Computed values

Crystal, Space group, System, measured, Functional, Remark, Result
cubic Ho₅Mg₂₄, I4̄3m, -, -, DFT (r2SCAN), -, reflectance (450 nm) 70 %; reflectance (550 nm) 70 %; reflectance (633 nm) 75 %; reflectance (650 nm) 75 %
orthorhombic LaSnBi, Cmcm, -, -, r²SCAN+rVV10, -, energy of formation -0.9 eV per atom
orthorhombic Cd₂Zn₃S₃Se₂ (100), Imm2, 6.0 Å thick film, -, hybrid DFT (HSE06), -, surface energy 0.4 J/m²
triclinic C₁₅H₁₄F₂O₃S, P1̄, -, -, r²SCAN+rVV10, -, energy of formation -0.3 eV per atom
tetragonal Ba₂Ag₄InPb₃, P4̄m2, -, -, hybrid DFT (HSE06), -, energy of formation -0.3 eV per atom
hexagonal KCuFe₂O₄, P6̄m2, -, -, "r²SCAN+U with independent particles and r²SCAN+U's gap, where absorption reaches 1 per μm", "by direct transitions alone, 0.05 eV above the indirect gap", photon energy at which absorption reaches 1 per μm 1.03 eV
tetragonal Ba₂IrAu₃Sn₄, P4̄m2, -, -, DFT (r2SCAN), -, reflectance (450 nm) 45 %; reflectance (550 nm) 52 %; reflectance (633 nm) 60 %; reflectance (650 nm) 62 %
orthorhombic molybdenum difluoride dioxide, Pmc2₁, -, -, r²SCAN+rVV10, -, mean electron mass 1.30 electron masses
Rb2Zn3PdF12, R-3m, -, -, DFT (r2SCAN), -, energy of formation -2.4 eV per atom
orthorhombic BaSr₃O₄, Cmmm, "lanthanum at the strontium position, Wyckoff site 2b, x = 0.5, y = 0, z = 0", -, r²SCAN with HSE06 band edges, -, transition level above valence band (+1/0) 4.16 eV; transition level below conduction band (+1/0) 0.01 eV
trigonal KLiMnCl₆, P312, -, -, DFT (r2SCAN), doubtful, mean electron mass 6.49 electron masses
orthorhombic Cd₃HgTe₄, Fmm2, [110] axis strained uniaxially by +1.5%, -, DFT (PBEsol), doubtful: it relaxed to a cell whose proportions differ from the given one's by over 8%, "hole mass (harmonic mean over directions) 0.065 m_e; energy relative to the unstrained cell 0.866 meV/atom; uniaxial stress, positive in tension 0.584 GPa"
tetragonal Sc₂WO₆, P4₂/mnm, holes in the valence band, -, HSE06 + spin-orbit coupling, -, Seebeck coefficient at 900 K (doping 1e+18 per cm³) 723 μV/K; Seebeck coefficient at 900 K (doping 1e+19 per cm³) 525 μV/K; Seebeck coefficient at 900 K (doping 1e+20 per cm³) 328 μV/K; Seebeck coefficient at 900 K (doping 1e+21 per cm³) 145 μV/K
monoclinic AgGe₁₃Si₁₇P, Pm, -, -, DFT (r2SCAN), -, volume 21 Å³ per atom
Ca2CoRh4B4, Fmmm, -, -, DFT (r2SCAN), -, resistivity times mean free path along worst axis 35.0 ×10⁻¹⁶ Ω m²
orthorhombic Pd₅Al₂, Ibam, -, -, DFT (r2SCAN), -, interband ε2 (3 eV) 11; interband ε2 (5 eV) 5.1
orthorhombic CuNi₂AuIn₂, Cmmm, -, -, PET-OMat-S (machine-learned potential), -, energy of formation 0.0 eV per atom
α-MoSi2, I4/mmm, holes, -, HSE06 + spin-orbit coupling, -, highest power factor over relaxation time (300 K) 0.11 ×10¹⁰ W/(m K² s); highest power factor over relaxation time (600 K) 0.48 ×10¹⁰ W/(m K² s); highest power factor over relaxation time (900 K) 1.5 ×10¹⁰ W/(m K² s)
tetragonal MoWO₅, I4mm, -, -, DFT (r2SCAN), -, elastic constant C33 146.0 GPa; elastic constant C44 15.36 GPa; Poisson's ratio (Hill average) 0.351
orthorhombic ScCuAl₂, Cmcm, -, -, DFT (r2SCAN), -, resistivity times mean free path along worst axis 25.9 ×10⁻¹⁶ Ω m²
orthorhombic magnesium orthosilicate, Cmc2₁, at 5 gigapascals, Mg2SiO4 (Pnma) at ambient pressure: volume = 10.34 Å³/atom (diffraction), PBEsol+D3(BJ), -, volume 8 Å³ per atom
cubic AlAs (110) on top of orthorhombic Bi₂TeO₅ (100), -, -, -, r²SCAN+rVV10 with HSE06 band edges, -, valence offset (film less substrate) 1.90 eV; conduction offset (film less substrate) 0.79 eV
cubic rubidium auride, Fm3̄m, start: HSE06, -, G0W0 from HSE06, -, least direct gap by G0W0 from HSE06 4.09 eV; excess of the least direct gap over the band gap by G0W0 from HSE06 0.00 eV
trigonal Mg₅TeSe₄, P3m1, -, -, hybrid DFT (HSE06), -, electronic permittivity 4.42; refractive index 2.10; birefringence 0.029; reflectance below the gap 0.126; electronic polarisability 34.9 Å³ per formula unit
triclinic CaP₁₅, P1̄, -, -, hybrid DFT (HSE06), -, calculated band gap 0.0 eV
monoclinic C₁₂H₁₂CdCl₂N₂, C2/c, -, -, r²SCAN+rVV10, -, bulk over shear modulus 2.63; longitudinal sound speed 3.41 km/s; transverse sound speed 1.71 km/s; mean sound speed 1.92 km/s; Debye temperature 260 K; minimum lattice thermal conductivity 0.79 W/(m K)
I4/mmm Ca4P2O(001) on P42/mnm TiO2(100), -, -, -, r²SCAN+rVV10, -, work of separation 0.995 J/m²; shortest distance across 2.22 Å; interface dipole -1.73 eV
orthorhombic Sc₂ZrO₅, Pnma, -, -, G0W0 from r²SCAN (with r²SCAN's spin-orbit coupling added), -, calculated least direct gap by G0W0 with spin-orbit coupling 4.92 eV; calculated excess of the least direct gap over the band gap by G0W0 with spin-orbit coupling 0.00 eV
monoclinic lanthanum fluoride molybdate, C2/m, -, -, DFT (r2SCAN), -, shear modulus 16.4 GPa; Young's modulus 45.3 GPa; Poisson ratio 0.38; density 4.05 g/cm³; hydrostatic bulk modulus 62.4 GPa; universal anisotropy index 5.2
CaCl2-type calcium bromide, -, "neutral calcium vacancy, μ_Ca at the Ca-rich limit", -, r²SCAN+rVV10, -, defect formation energy 9.4 eV
tetragonal K₂Mg₂InCl₇, I4/mmm, -, -, r²SCAN+rVV10, -, field gradient Vzz (K) -0.88 ×10²¹ V/m²; field gradient's asymmetry (K) 0.00; quadrupole coupling size (K) 1.28 MHz; highest NQR line (K) 0.640 MHz; field gradient Vzz (Mg) -0.25 ×10²¹ V/m²; field gradient's asymmetry (Mg) 0.00
orthorhombic Al₂GeO₄F₂, Pnma, "gallium at the germanium position, in the growth regime where the defect forms most readily", -, r²SCAN with HSE06 band edges, further charges may be stable, formation energy with Fermi level at valence band top (charge 0) 0.99 eV; formation energy with Fermi level at valence band top (charge -1) 3.30 eV